Computed values

At the r2SCAN meta-GGA level, the (110) facet of MgO2 [Pa-3] (O-terminated, with Mg2O2 beneath, from the bulk band edges) shows a conduction band minimum below the vacuum level of 1.7 eV.

According to r2SCAN+U shifted to the HSE06 gap, K2NaMoF6 [Fm-3m] has a direct absorption edge (α = 10 μm⁻¹) of 8.34 eV, a 589 nm absorption coefficient due to k-conserving transitions of 0.00 per μm and a theoretical maximum power conversion efficiency of a 0.5 μm thick solar cell from direct absorption of 0.0 %.

According to HSE06 hybrid DFT, a nearest-neighbor N_{P}–V_{In} pair in zinc-blende InP [F-43m] (remark: N_P–v_In(0) can rearrange into a lower defect; the host may rearrange around N_P–v_In(0); N_P–v_In can rearrange into a lower defect; v_In(0) can rearrange into a lower defect; the host may rearrange around v_In(0); v_In can rearrange into a lower defect) has a pairing energy (positive = bound) for neutral defects of 0.17 eV.

At the vdW-DF-C09 level, Ag2Cu5 [R-3m] shows a DOS within ~0.2 eV of EF of 0.281 states/eV per atom.

According to r2SCAN meta-GGA, Cs4Ag2AsSb [Amm2] (remark: doubtful) has a me* of 0.42 m0.

At the DFT (PBEsol) level, Ir substituting for In in In2Si2O7 [Fd-3m] (1 in 8) shows a substitution energy E_sub of 3.8 eV.

According to r2SCAN meta-GGA, YAu2Al2 [P4/nmm] has an yttrium electric field gradient (Vzz) of 3.21 ×10²¹ V/m² and an asymmetry parameter η of the Y EFG tensor of 0.00.

According to r2SCAN meta-GGA, BaIn4 [C2/m] has a shortest In–In bond length of 2.94 Å and a dNN(Ba–In) of 3.59 Å.

At the HSE06 hybrid DFT level, the (10-10) facet of BaV2CoO8 [P-3] (thickness t = 8.9 Å) shows a net magnetization of 0.2 μB per atom.

According to DFT (PBEsol), the (100) facet of Co2NiCu [I-4m2] (thickness t = 3.5 Å) has a net magnetization of 1.0 μB per atom.

According to DFT-LDA, TaRuCo2 [P4/mmm] (ε_[100] = -1.2%, uniaxial) has an average volume per atom of 12 Å^3/atom.

At the r2SCAN meta-GGA level, Sr3AlSb3 [Cmce] shows a calculated density of 4.50 g cm⁻³, a decomposition energy (negative if stable) of -31 meV atom⁻¹ and a cohesive energy of the solid of 3.46 eV/atom. Experiment gives it a density of 4.58 g/cm³ (orthorhombic, calculated from the unit cell, X-ray diffraction).

According to r2SCAN+rVV10 with HSE06 band edges, the point defect V_{Tl} in TlCuThSe3 [Cmcm] has an acceptor ionization energy (-1/0) of 0.03 eV and an Ec − ε(-1/0) of 2.23 eV.

According to HSE06 hybrid DFT, LuScO4 [Cm] (remark: doubtful) has a harmonic mean of the directional hole effective masses of 1.813 m0.

At the r2SCAN+D3(BJ) level, 4H-SnS2 (+1.5% biaxial strain parallel to (0001)) shows a strain energy per atom of 4.943 meV atom⁻¹ and a mean in-plane stress (negative in compression) of 2.300 GPa.

At the r2SCAN+U level, Sr2Mn2SnO8 [C2/m] (for T = 600 K) shows a phonon frequency below which 50% of the heat is carried for a grain size of 100 nm of 82 cm-1 and a phonon frequency below which 90% of the heat is carried for a grain size of 100 nm of 268 cm-1.

At the LC-ωPBE level, DyNiSb [F-43m] (on the r2SCAN structure) (remark: 4f levels left out) shows a calculated band gap of 4.0 eV. As measured, it has a band gap of 0.13 eV (quoted experiment).

According to r2SCAN meta-GGA, La5NiIn2 [Pbam] has a colour parameter L* of 79, a color coordinate a* of -3, a b* (CIELAB color) of 3 and a CIELAB chroma C* of 4.

According to r2SCAN meta-GGA, Al2CO [Pna21] (at 300 K) has a lattice thermal conductivity along the a axis within a single 100 nm grain of 17 W/(m K), a b-axis lattice thermal conductivity of a single 100 nm grain of 21 W/(m K) and a single-grain lattice thermal conductivity κl (c axis, 100 nm grain) of 22 W/(m K).

According to r2SCAN meta-GGA, CeZnSn [P63/mmc] has a 5d orbital population per Ce atom (occupied states) of 2.3, an occupied Ce 5d band center relative to the Fermi level of -2.25 eV, a 4f orbital population per Ce atom (occupied states) of 1.2, an occupied Ce 4f band center relative to the Fermi level of -0.46 eV, a 3d orbital population per Zn atom (occupied states) of 9.9 and an occupied Zn 3d band center relative to the Fermi level of -7.61 eV.

At the r2SCAN + spin-orbit coupling level, TlP5 [Pmc2_1] (remark: The undoped crystal's own electrons and holes change the coefficient by 10 μV/K or more up to 10¹⁸ per cm³ at 900 K, and the second set's often at heavier doping and lower temperature too. Those values hang on the gap, and on giving electrons and holes the same relaxation time. r2SCAN usually makes a gap too narrow. HSE06 gives these bands a gap of 1.67 eV) shows a 900 K thermoelectric power (TEP) without doping of -264 uV/K.

According to r2SCAN meta-GGA, Ba3Zn8Al3 [Immm] has an imaginary part of the interband dielectric function at 3 eV of 12 and an imaginary part of the interband dielectric function at 5 eV of 4.2.

According to r2SCAN meta-GGA, NbWMo [Fmm2] has a principal plasma energy ratio ħω_p,mid/ħω_p,max of 0.98, a flat-surface solar absorptance of 33 %, a light transmittance τv of a layer of thickness 200 nm under daylight illumination of 0.00 %, a localised surface plasmon Q factor (−ε1/ε2) for 555 nm light of 0.02, a reflectivity at 555 nm of 57 % and a difference in reflectivity between polarization directions at a wavelength of 555 nm of 2 points.

According to HSE06 hybrid DFT, TiZn5 [Cmmm] (with the lattice vectors of HfZn5) has a DOS within ~0.2 eV of EF of 0.428 states/eV per atom.